When C10H9AuBrNS [P-1] is calculated with r2SCAN+rVV10 shifted to the HSE06 gap, the principal refractive index at 589 nm (26° from b) is 1.69, the principal refractive index at 589 nm (axis inclined 16° to c) is 2.02 and the n (λ = 589 nm, E at 52° to a) is 2.24. When F-43m AlSb(110) on I-42d CuAlTe2(110) is calculated with r2SCAN+rVV10 with HSE06 band edges (remark: this method missed its lab check), the band offset CBM(AlSb) − CBM(CuAlTe2) is -0.18 eV. We ran r2SCAN + spin-orbit coupling on ordered Cd0.2Zn0.8O [I-4m2, tetragonal] (remark: The undoped crystal's own electrons and holes change the coefficient by 10 μV/K or more up to 10¹⁸ per cm³ at 600 K and up to 10¹⁹ at 900 K, and the second set's often at heavier doping and lower temperature too. Those values, of which some even have their sign reversed, hang on the gap, and on giving electrons and holes the same relaxation time. r2SCAN usually makes a gap too narrow. HSE06 gives these bands a gap of 1.88 eV) and found that its intrinsic electron or hole concentration at 600 K is 5.2e+16 cm^-3 and its intrinsic electron or hole concentration at 900 K is 1e+18 cm^-3. We ran r2SCAN with HSE06 band edges on N on the O site (NO) in CeHf3O8 [P-1, triclinic] (site 2i at 0.01 0.48 0.12) and found that its zero-phonon line (ZPL) for electron capture at q = 0 is 2.42 eV. We ran r2SCAN meta-GGA on Ba2CuAu [Pmc21, orthorhombic] and found that its shear modulus μ is 12.1 GPa, its elastic modulus is 31.5 GPa, its Poisson's ratio (μ) is 0.30, its mass density is 6.76 g cm⁻³, its bulk modulus B is 25.1 GPa and its universal elastic anisotropy (AU) is 0.50. When scheelite-type CaMoO4 is calculated with PBE0, the computed minimum direct band gap is 5.84 eV, the mass density is 4.23 g cm⁻³ and the formation energy with respect to competing phases is -151 meV per atom. In the lab, it shows a band gap of 3.79 eV (tetragonal scheelite, powder, UV-vis diffuse reflectance) and a density of 4.35 g/cm³ (tetragonal, 298 K). When SmRh [Pm-3m, cubic] is calculated with r2SCAN meta-GGA, the average QTAIM atomic volume of Sm is 17.6 Å3 and the average QTAIM atomic volume of Rh is 24.4 Å3. We ran r2SCAN+rVV10 on TlPuCl6 [R-3, rhombohedral] and found that its distance to the convex hull is 102 meV per atom, its cohesive energy of the solid is 3.38 eV/atom, its mass density is 4.50 g cm⁻³ and its formation energy E_f calculated with spin–orbit coupling (SOC) is -1.651 eV/atom. When the NiAlSi(0001) surface [R-3m, rhombohedral] (no spin) is calculated with r2SCAN meta-GGA, the workfunction is 5.1 eV. We ran r2SCAN meta-GGA on LaRu2SiP [I4mm, tetragonal] and found that its ρ0 × λ (∥ c) is 10.09 10⁻¹⁶ Ω m². We ran r2SCAN meta-GGA on Y4NiRh3 [Pmmm] and found that its ρλ figure of merit along the worst transport axis is 17.9 ×10⁻¹⁶ Ω m². We ran r2SCAN+U on Mo4O11F [Pc, monoclinic] and found that its computed band gap is 1.0 eV. We ran r2SCAN meta-GGA on Zn3GaRhO6 [R3m] (at 300 K) and found that its 3rd-order/2nd-order force ratio in percent for thermal displacements with classical statistics is 17, its percentage of the inverse lifetime of heat-carrying phonons due to four-phonon collisions is 9 and its percentage contribution of tunneling to thermal conductivity is 1. When Pt6InSb [P4/mmm, tetragonal] is calculated with r2SCAN meta-GGA, the CIELAB lightness L* is 83, the a* value is -3, the colour coordinate b* is 2 and the CIELAB chroma is 3. We ran HSE06 + spin-orbit coupling on conduction electrons in Ba4Ti3O10 [I4/mmm, tetragonal] and found that its max. power factor/τ (T = 300 K) is 8.0 ×10¹⁰ W/(m K² s), its max. power factor/τ (T = 600 K) is 17 ×10¹⁰ W/(m K² s) and its max. power factor/τ (T = 900 K) is 29 ×10¹⁰ W/(m K² s). When Li2UPuN4 [I-4m2] is calculated with r2SCAN meta-GGA, the number of electrons in occupied 5f states per Pu atom is 4.9, the DOS-weighted average of E − E_VBM over occupied Pu 5f states is -1.30 eV, the number of electrons in occupied 2p states per N atom is 3.8 and the DOS-weighted average of E − E_VBM over occupied N 2p states is -2.67 eV. When dolomite-type Cd0.5Mg0.5CO3 is calculated with GGA-PBEsol, the average volume per atom is 10 A^3/atom. Experiment gives it a volume of 10.30 Å³/atom (diffraction). When a Ba2In2O5(100) (Ima2)/CaCl2(010) (Pnnm) junction is calculated with r2SCAN+rVV10, the interfacial work of separation is 1.24 J m⁻², the shortest film–substrate distance is 2.13 Å and the interface dipole barrier is -0.993 eV. We ran r2SCAN+rVV10 on AgAsSe3 [P21/c, monoclinic] and found that its mass density is 5.09 g cm⁻³, its formation energy with respect to competing phases is 54 meV per atom and its cohesive energy of the solid is 2.93 eV/atom. When Sr4Bi2O [I4/mmm] is calculated with r2SCAN+rVV10 and r2SCAN, the directionally averaged high-frequency permittivity is 8.12. We ran Ziman's formula (on r2SCAN's electron-phonon coupling, with PBEsol's spin-orbit correction) on ThNiSi2 [Cmcm, orthorhombic] and found that its temperature coefficient of the phonon-limited resistivity at 300 K (r2SCAN, with any spin-orbit correction) is 0.385 % per K. We ran r2SCAN meta-GGA on Ba3CuIn [C2/m] and found that its lattice constant a is 19.75 Å, its lattice constant b is 4.377 Å and its c-axis lattice parameter is 9.957 Å. We ran optPBE-vdW on AgTl4AlSe8 [P-42m, tetragonal] and found that its frequency of the lowest Γ-point optical mode (negative values denote imaginary frequencies) is 23.90 cm^-1. We ran r2SCAN meta-GGA on VMo3Ga2C2 [P3m1, trigonal] and found that its ε′(633 nm) is 3.9 and its imaginary part of the dielectric constant at a wavelength of 633 nm is 14.